Al3NiRu2 in P-3m1, +3% (0001) biaxial strain by r2SCAN (remark: without LO-TO splitting) → highest optical phonon frequency at Γ 375 cm^-1
ZnS in P3m1 by r2SCAN (remark: without LO-TO splitting) → highest optical phonon frequency at Γ 342 cm^-1 [observed: ZnS (F-43m): highest zone-centre phonon = 277.5 cm⁻¹ (16 K, Raman scattering)]
Al2Zn2CaBa in P-3m1 by r2SCAN (remark: without LO-TO splitting) → highest optical phonon frequency at Γ 272 cm^-1
Ni2B3 in P63/mmc by PBEsol (remark: without LO-TO splitting) → highest optical phonon frequency at Γ 647 cm^-1
Ti2ZnSn in P4/mmm by LDA (remark: without LO-TO splitting) → highest optical phonon frequency at Γ 301 cm^-1
ZnCd2MgTe4 in I-4 by r2SCAN+rVV10 (remark: without LO-TO splitting) → highest optical phonon frequency at Γ 262 cm^-1
Bi2HfBa in R-3m by PBEsol (remark: without LO-TO splitting) → highest optical phonon frequency at Γ 124 cm^-1
AuK2CsO2 in Pnma by r2SCAN (remark: without LO-TO splitting) → highest optical phonon frequency at Γ 585 cm^-1